B2 RuGa in Pm-3m by r²SCAN+rVV10 → ΔE_f -0.34 eV atom⁻¹ [lab value: formation enthalpy = -70.8 kJ/mol (powder, high-temperature direct synthesis calorimetry)]
CsTlBeBr4 in P2_1/m by r²SCAN+rVV10 → ΔE_f -1.42 eV atom⁻¹
Y2CuSn3 in Fmmm by r²SCAN → ΔE_f -0.51 eV atom⁻¹
magnesium indium selenide in I-42m by r²SCAN+rVV10 → ΔE_f -0.91 eV atom⁻¹